Computed values

r2SCAN+rVV10 run on monoclinic ZrScLa2Sb4 (P2/m, monoclinic) finished: imaginary part of the interband dielectric function at 3 eV = 12, imaginary part of the interband dielectric function at 5 eV = 8.4
r2SCAN meta-GGA run on tetragonal In3Cs (I-4m2, tetragonal) finished: elastic constant C11 = 55.0 GPa, elastic constant C12 = 7.2 GPa, elastic constant C13 = 12.1 GPa, elastic constant C33 = 56.9 GPa, elastic constant C44 = 15.9 GPa, elastic constant C66 = 8.0 GPa
r2SCAN + spin-orbit coupling run on wurtzite CdO (remark: The undoped crystal's own electrons and holes change the coefficient by 10 μV/K or more up to 10¹⁹ per cm³ at 300 K, up to 10²⁰ at 600 K and up to 10²⁰ at 900 K, and the second set's often at heavier doping and lower temperature too. Those values, of which some even have their sign reversed, hang on the gap, and on giving electrons and holes the same relaxation time. r2SCAN usually makes a gap too narrow. HSE06 gives these bands a gap of 1.10 eV) finished: intrinsic carrier conc. (T = 300 K) = 2.2e+17 cm⁻³, intrinsic carrier conc. (T = 600 K) = 3.3e+18 cm⁻³, intrinsic carrier conc. (T = 900 K) = 1.2e+19 cm⁻³
r2SCAN meta-GGA run on t-HfO2 finished: in-plane (ab) hole effective mass = 2.0 m0, hole effective mass along the c axis = 1.7 m0
PBEsol+DMFT at 600 K with a fixed double counting, paramagnetic run on monoclinic Ta5TiC6 (C2/m, monoclinic) finished: band gap of the paramagnetic state from DMFT = 0.0 eV, m*/m_DFT from DMFT = 1.03, Sommerfeld parameter γ per f.u. in dynamical mean-field theory (DMFT) = 9.8 mJ/(mol K²), instantaneous on-site magnetic moment m_inst (DMFT) = 1.517 μB, local magnetic moment at long times in dynamical mean-field theory = 0.05 μB
HSE06 hybrid DFT run on rhombohedral RhNiSr3O6 (R-3c, rhombohedral) finished: calculated band-gap energy = 1.43 eV
PBEsol+DMFT at 600 K with a fixed double counting, paramagnetic run on ScMnSi (P-62m), double counting: fixed, kelvin: 600 finished: band gap of the paramagnetic state from DMFT = 0.0 eV, largest screened local moment along one axis from paramagnetic DMFT = 2.70 μB, maximum DMFT instantaneous local moment √⟨m_z²⟩ = 3.11 μB
HSE12+SOC run on triclinic Bi4O7 (P-1, triclinic), +1% biaxial strain parallel to (001) finished: calculated band-gap energy = 2.47 eV; vs lab value: unstrained Bi4O7 (P-1): band gap 1.89 eV (optical gap quoted from earlier work)